First-principles data

wurtzite InAs in P63mc
functional: r2SCANh
calculated minimum vertical gap between the valence and conduction bands: 0.58 eV
density: 5.58 g/cc
signed distance to the hull of all other phases (positive above): 6 meV atom⁻¹
measured: InAs (wurtzite, P63mc): band gap = 0.44 eV (nanostructure, 300 K, polarized photocurrent spectroscopy); InAs (zincblende, F-43m): density = 5.667 g/cm³

Cd2Cs2PbTe4 in C2/m
functional: HSE06
calculated minimum vertical gap between the valence and conduction bands: 2.12 eV
calculated band gap with SOC: 1.60 eV
calculated lowest direct bandgap including spin-orbit interaction: 1.78 eV

CsNaPtSb2 in Cmcm
functional: HSE06
calculated minimum vertical gap between the valence and conduction bands: 1.17 eV
calculated band gap with SOC: 0.99 eV
calculated lowest direct bandgap including spin-orbit interaction: 1.13 eV

CrIO6Rb in C2
functional: HSE06
calculated minimum vertical gap between the valence and conduction bands: 2.97 eV
calculated band gap with SOC: 2.95 eV

CaO8Se2U in P-1
functional: HSE06
calculated minimum vertical gap between the valence and conduction bands: 3.72 eV
calculated band gap with SOC: 3.51 eV
calculated lowest direct bandgap including spin-orbit interaction: 3.53 eV

GaInMgO4 in R3m
functional: HSE06
calculated minimum vertical gap between the valence and conduction bands: 3.91 eV

BiHf2Ir2PtScSnTe in Imm2
functional: HSE06
calculated minimum vertical gap between the valence and conduction bands: 0.41 eV

GeMgO4Zn in P4122
functional: HSE06
calculated minimum vertical gap between the valence and conduction bands: 4.83 eV
calculated band gap with SOC: 4.73 eV

MoO9Sn2Sr3 in C2/m
functional: r2SCAN+U
calculated minimum vertical gap between the valence and conduction bands: 1.56 eV
calculated band gap with SOC: 1.54 eV

AuCs5P2 in P63/mmc
functional: HSE06
calculated minimum vertical gap between the valence and conduction bands: 1.22 eV
calculated band gap with SOC: 0.81 eV
calculated lowest direct bandgap including spin-orbit interaction: 1.14 eV

BO6Sc3 in Cmc21
functional: HSE06
calculated minimum vertical gap between the valence and conduction bands: 5.65 eV

Mg2NiO4 in Imma
functional: HSE06
calculated minimum vertical gap between the valence and conduction bands: 2.26 eV
calculated band gap with SOC: 2.08 eV